{"formula": "LaPdCuSn2", "sg": "P21/m", "case": "(100)-oriented surface, 9.1 Å thick film", "xc": "r²SCAN", "surface formation energy [J/m^2]": 1.04}
{"formula": "CaLaFeVO6", "sg": "Pc", "case": "Vac_{Fe}^×, iron-rich environment", "xc": "r²SCAN+U", "change in net magnetic moment [μB]": 4}
{"formula": "AgAl3P2Se2", "sg": "P-4m2", "xc": "PET-OMAD-S (machine-learned potential)", "remark": "without LO-TO splitting", "highest-frequency Γ mode without LO–TO splitting [cm^-1]": 445}
{"formula": "CaBO2(OH)", "sg": "P21/c", "case": "T/K = 300", "xc": "r²SCAN", "single-grain lattice thermal conductivity κl (a axis, 100 nm grain) [W/(m K)]": 4.5, "intragrain lattice thermal conductivity along b for a grain size of 100 nm [W/(m K)]": 3.8, "lattice thermal conductivity along the c axis within a single 100 nm grain [W/(m K)]": 3.7}
{"formula": "Sc2Te3", "sg": "P21/m", "xc": "r²SCAN+rVV10", "cell volume per atom [Å3/atom]": 30.0, "experiment": "Sc2Te3 (Fddd): volume = 29.41 Å³/atom (298 K, diffraction)"}
{"formula": "Ba2Ir2InSn3", "sg": "Cm", "case": "(001)-oriented surface, outermost layer Sn, subsurface BaIr and In", "xc": "r²SCAN", "E_vac − EF [eV]": 3.77}
{"formula": "BaAl4O7", "sg": "Pnma", "case": "Cl_{O}, Wyckoff 8d, x = 0.11, y = 0.61, z = 0.65", "xc": "r²SCAN with HSE06 band edges", "remark": "further charges may be stable", "(+/−) CTL above the VBM [eV]": 5.71, "(+/−) CTL below the CBM [eV]": 0.33}
{"formula": "amorphous Zr–Al–O (18.2 at.% Zr, 18.2 at.% Al and 63.6 at.% O)", "case": "holes trapped by the film itself, mean across sites", "xc": "HSE06", "remark": "this method failed its lab check; a learned potential made the glass", "defect U_eff, charge state +1 [eV]": -0.49}
{"formula": "SrZnNi(PO4)2", "sg": "P-1", "xc": "r²SCAN+U shifted to the HSE06 gap", "n∞": 1.70, "clamped-ion dielectric permittivity ε(∞)": 2.89, "RI at 589 nm": 1.72, "long-wavelength refractive-index anisotropy": 0.035, "optical anisotropy Δn (589 nm)": 0.037, "Abbe's number": 66}
{"formula": "SrBi2O6", "sg": "P-31m", "xc": "r²SCAN", "energy above hull (E_hull) [meV per atom]": 21, "cohesive energy [eV atom⁻¹]": 4.09, "density [g/cc]": 6.92, "formation energy with SOC [eV atom⁻¹]": -1.391}
{"formula": "ZnVAsO6", "sg": "P-31c", "case": "holes", "xc": "r²SCAN with spin–orbit coupling", "S at carrier concentration 1e+18 cm⁻³ and T = 900 K [uV/K]": 832, "S at carrier concentration 1e+19 cm⁻³ and T = 900 K [uV/K]": 638, "S at carrier concentration 1e+20 cm⁻³ and T = 900 K [uV/K]": 440, "S at carrier concentration 1e+21 cm⁻³ and T = 900 K [uV/K]": 242}
{"formula": "Sr3Fe3Nb0.2Sb0.8Si2O14", "sg": "P321", "case": "disordered solid solution", "xc": "r²SCAN+U", "avg. NN spacing (Nb–O) [Å]": 1.99, "avg. NN spacing (Sb–O) [Å]": 1.98}
{"formula": "MnFe5Al6", "sg": "Cmmm", "xc": "r²SCAN", "bulk modulus [GPa]": 133}
{"formula": "MgCd4Se5", "sg": "I-4", "case": "Li_{Mg}", "xc": "HSE06", "remark": "further charges may be stable", "(+/−) CTL above the VBM [eV]": 0.32, "(+/−) CTL below the CBM [eV]": 1.62}
{"formula": "Cr2TaNbC4", "sg": "Imma", "case": "Imma-ordered, unlike-pair fraction 62%", "xc": "LDA", "remark": "not the ground state; doubtful: it includes the strain energy of another functional's geometry", "E − E(P2/m ordering) [meV per atom]": 43.70}
{"formula": "K3TlCu2F9", "sg": "C2", "xc": "r²SCAN+U", "⟨q_Bader⟩(K) [e]": 0.90, "⟨q_Bader⟩(Tl) [e]": 1.41, "⟨q_Bader⟩(Cu) [e]": 1.41, "⟨q_Bader⟩(F) [e]": -0.77}
{"formula": "CsAuCdTe2", "sg": "Cmme", "xc": "r²SCAN", "remark": "doubtful", "electron effective mass [mₑ]": 0.49}
{"formula": "SnGeSi4N8", "sg": "Pm", "case": "+1% strain applied along the [100] axis", "xc": "optB88-vdW", "calculated bandgap [eV]": 2.98}
{"formula": "Fe3TiSn2(PO4)6", "sg": "R3", "xc": "r²SCAN+U", "Ti-site Vzz [×10²¹ V/m²]": 0.40, "asymmetry parameter η of the Ti EFG tensor": 0.00, "Ti NQCC (absolute value) [MHz]": 2.41, "highest Ti NQR frequency [MHz]": 0.516}
{"formula": "luzonite-type InGa3N4", "xc": "r²SCAN", "mean Bader atomic volume of indium [Å³]": 14.3, "mean Bader atomic volume of gallium [Å³]": 9.6, "mean Bader atomic volume of nitrogen [Å³]": 13.9}
{"formula": "Mg2C3", "sg": "Pnnm", "case": "C vacancy, site 4g at 0.21 0.88 0", "xc": "DD-RSH-CAM", "(2+/+) CTL above the VBM [eV]": 1.08, "(2+/+) CTL below the CBM [eV]": 1.88, "(+/0) CTL above the VBM [eV]": 1.33, "donor ionization energy (+/0) [eV]": 1.63, "acceptor ionization energy (0/−) [eV]": 2.89, "(0/−) CTL below the CBM [eV]": 0.07}
{"formula": "Fm-3m NbN(100) on F-43m BN(100)", "xc": "r²SCAN+rVV10", "minimum distance across the interface d_min [Å]": 1.48, "interface dipole [eV]": -1.74}
{"formula": "Sc6InP2S3", "sg": "C2/m", "xc": "r²SCAN", "⟨q_Bader⟩(Sc) [e]": 1.63, "⟨q_Bader⟩(In) [e]": -1.44, "⟨q_Bader⟩(P) [e]": -1.88, "⟨q_Bader⟩(S) [e]": -1.53}
{"formula": "Fe5B2", "sg": "Cmmm", "xc": "r²SCAN", "calculated bandgap [eV]": 0.00}